First-principles data

Crystal; Symmetry; System; Functional; Remark; Result; expt.
NiTi2O2(PO4)2; P2_1/c; at 300 K; r2SCAN+U; -; "ω at 50% κph accumulation 75 cm^-1; ω at 90% κph accumulation 210 cm^-1"; -
Pb4Cd2TeSSe4; C2; -0.8% biaxial strain in the (100) plane; PET-OMAD-S (machine-learned potential); -; cell volume per atom 26.5 A^3/atom; -
Hg2Zn2S3Te(11-20) slab; P3m1; 10.1 Å film; LDA; -; computed direct gap Eg,dir 0.657 eV; -
SnSbSe3; R-3; -; SevenNet-0+D3(BJ) (machine-learned potential); "doubtful: it relaxed to a cell whose proportions differ from the given one's by over 8%; without LO-TO splitting"; maximum zone-center phonon frequency (no LO-TO splitting) 172 cm^-1; -
Pt2ZnGa; P4/mmm; -; r2SCAN; -; density of states at the Fermi energy 0.21 per eV per atom; -
LiBa2GaS4; P2_1/m; -; r2SCAN+rVV10; -; formation energy from the elements -1.85 eV per atom; -
SrZrO3; R3c; on the lattice of SrTiO3; DD-RSH-CAM; -; computed direct gap Eg,dir 7.249 eV; -
KBaBO3; C2/m; -; diffusion Monte Carlo on cohesion (with LDA's fixed nodes); -; atomisation energy per atom calculated with diffusion QMC 5.56 eV per atom; -
Ag3NbSe2S2; Cmm2; V_Ag defect, site 4c at 0.25 0.25 0.5, in the growth that favours it most; r2SCAN+rVV10 with HSE06 band edges; further charges may be stable; defect formation energy ΔHD,q (q = -1, EF = EV) 1.35 eV; -
cubic SrO(100) on an orthorhombic Sb2Se3(100) substrate; -; -; r2SCAN+rVV10 with HSE06 band edges; -; "valence band offset (film relative to the substrate) -1.16 eV; conduction band offset (film relative to the substrate) 2.27 eV"; -
Ca2ScPt7Si3; I-4m2; -; r2SCAN; -; "volume-specific absorption cross-section σ_abs/V of a small sphere in H₂O (400–700 nm) 15 μm²/μm³; volume-specific absorption cross-section σ_abs/V of a small sphere in H₂O (700–1350 nm) 4.3 μm²/μm³"; -
alpha-quartz SiO2; -; -; HSE06; -; computed energy gap 7.67 eV; band gap = 9.0 eV (quartz, approximate)
MnCo2Al3(100) slab; P4/mmm; top layer half a plane of Al, then MnCo2; r2SCAN; -; average surface stress (fxx + fyy)/2 (positive in tension) 2.0 N/m; -
Y3S2; R-3m; -; r2SCAN; -; "maximum ρλ over the transport axes 36.0 ×10⁻¹⁶ Ω m²; spin polarization of the current 36 %"; -
Co(ClO4)2; R-3; -; r2SCAN+rVV10; -; elastic modulus c15 1.1 GPa; -
CeYP2; R-3m; -; r2SCAN; -; "electric field gradient Vzz at Y -0.40 ×10²¹ V/m²; Y quadrupolar asymmetry parameter ηQ 0.00; electric field gradient Vzz at P 0.06 ×10²¹ V/m²; P quadrupolar asymmetry parameter ηQ 0.00"; -
Ag2ZnSiO4; I-4; -; r2SCAN; -; "formation energy relative to the convex hull 14 meV atom⁻¹; cohesive energy Ec 4.51 eV per atom; D_calc 6.00 g cm⁻³"; -
C11H15NO7S2V; P-1; -; r2SCAN+rVV10 shifted to the HSE06 gap; -; "refractive index at 589 nm at 10° to the c axis 1.61; refractive index at 589 nm for light polarized at 35° to a 1.80; n(589 nm) at 5° from the b axis 1.81"; -
rock-salt ZnO; Fm-3m; -; PBEsol+U; -; cell volume per atom 9.7 A^3/atom; ZnO (P63mc): volume = 11.90 Å³/atom (298 K, diffraction)
Au3Cd5; I4/mcm; -; r2SCAN; -; "real dielectric function ε1(633 nm) -30; imaginary part of the dielectric function at 633 nm 22"; -
Zn2AlSbSe2; Imm2; -; r2SCAN; -; cell volume per atom 24.9 A^3/atom; -
ordered In0.2Al0.8P; I-4; -; PBEsol; -; computed energy gap 1.54 eV; -
ScGeTe3; P2_1/m; -; r2SCAN+rVV10; -; "R at λ = 450 nm 38 %; R at λ = 550 nm 36 %; R at λ = 633 nm 38 %; R at λ = 650 nm 37 %"; -
Ca3Bi2Sb; P63/mcm; -; r2SCAN+rVV10; -; "N_3d(EF) of Ca in states/(eV·Ca atom) 0.13; N_6s(EF) of Bi in states/(eV·Bi atom) 0.019; N_6p(EF) of Bi in states/(eV·Bi atom) 0.43; N_5s(EF) of Sb in states/(eV·Sb atom) 0.011; N_5p(EF) of Sb in states/(eV·Sb atom) 0.26"; -